Within Stillinger-Weber (force field), Hg4S2SeTe (space group R3m, no. 160) is found to have a lowest zone-centre optic mode frequency (negative when imaginary) of 30.70 cm⁻¹.
Within optB88-vdW, LaCu2 (space group P6/mmm, no. 191) (at p = 7.5 GPa) is found to have a lowest zone-centre optic mode frequency (negative when imaginary) of 143.2 cm⁻¹.
Within PET-OMAD-S (machine-learned potential), AuCu3-type LaPd3 ((001)-plane biaxial strain: -1.2%) is found to have a lowest zone-centre optic mode frequency (negative when imaginary) of 86.97 cm⁻¹.
Ti3VGe4Si4 (space group Imm2, no. 44) was studied in MACE-MPA-0 (machine-learned potential), where its lowest zone-centre optic mode frequency (negative when imaginary) equals 94.43 cm⁻¹.
Within PET-OMat-S (machine-learned potential), Ti2RuCu (space group P4mm, no. 99) is found to have a lowest zone-centre optic mode frequency (negative when imaginary) of 141.3 cm⁻¹.
Within DFT-PBEsol, CaCu2 (space group I4/mmm, no. 139) is found to have a lowest zone-centre optic mode frequency (negative when imaginary) of 131.1 cm⁻¹.
1T-palladium ditelluride ((0001)-plane biaxial strain: +1.6%) was studied in DFT-PBEsol, where its lowest zone-centre optic mode frequency (negative when imaginary) equals 69.07 cm⁻¹, its ρab (phonon-limited, 300 K) equals 17.66 micro-ohm cm, its ρc (phonon-limited, 300 K) equals 22.21 micro-ohm cm, its total EPC strength λ equals 0.517 and its 300 K electron mean free path equals 7.740 nm. In experiments on unstrained PdTe2 (CdI2 type, P-3m1), the resistivity is 60 μΩ cm (ceramic, 300 K, electrical resistivity). In experiments on unstrained PdTe2 (P-3m1), the electron–phonon coupling constant is 0.59 (polycrystal, by McMillan's formula, McMillan formula with mu* = 0.13). In experiments on unstrained PdTe2 (layered transition metal dichalcogenide, P-3m1), the resistivity is 44 μΩ cm (single crystal, in the basal plane, 295 K, four-point resistivity).
Within DFT-PBEsol, Ta2WN3 (space group P-62m, no. 189) is found to have a lowest zone-centre optic mode frequency (negative when imaginary) of 147.8 cm⁻¹.
Within rigid-ion Morse (force field), rutile germanium dioxide (space group P42/mnm, no. 136) ((001)-plane biaxial strain: -1.2%) is found to have a lowest zone-centre optic mode frequency (negative when imaginary) of 216.7 cm⁻¹.
Within DFT-r2SCAN, NiRuAl2 (space group P4/mmm, no. 123) is found to have a lowest zone-centre optic mode frequency (negative when imaginary) of 169.6 cm⁻¹, a ρab (phonon-limited, 300 K) of 8.742 micro-ohm cm, a ρc (phonon-limited, 300 K) of 8.571 micro-ohm cm, a total EPC strength λ of 0.198 and a 300 K electron mean free path of 17.96 nm.
alpha-cristobalite SiO2 (space group P41212) was studied in DFT-PBEsol, where its lowest zone-centre optic mode frequency (negative when imaginary) equals 44.04 cm⁻¹.
Within DFT-PBEsol, CsNaS (space group P4/nmm, no. 129) (at p = 0.5 GPa) is found to have a lowest zone-centre optic mode frequency (negative when imaginary) of 55.08 cm⁻¹, a directionally averaged lattice thermal conductivity κL at 300 K of 1.537 W/(m K), a κL perpendicular to c at 300 K of 1.690 W/(m K), a κph ∥ c at 300 K of 1.231 W/(m K) and a directionally averaged lattice thermal conductivity at 300 K without isotope scattering of 1.538 W/(m K).
Al5P4As (space group I-4m2, no. 119) was studied in PET-OMAD-S (machine-learned potential), where its lowest zone-centre optic mode frequency (negative when imaginary) equals 81.15 cm⁻¹.
nickel disilicide (NiSi2) (space group Fm-3m, no. 225) (at p = 8 GPa) was studied in DFT-PBE, where its lowest zone-centre optic mode frequency (negative when imaginary) equals 331.3 cm⁻¹.
YAg2B2C (space group I4/mmm, no. 139) was studied in DFT-r2SCAN, where its lowest zone-centre optic mode frequency (negative when imaginary) equals 56.04 cm⁻¹.
Cs4KF5 (space group C2/m, no. 12) was studied in SevenNet-l3i5 (machine-learned potential), where its lowest zone-centre optic mode frequency (negative when imaginary) equals 40.33 cm⁻¹.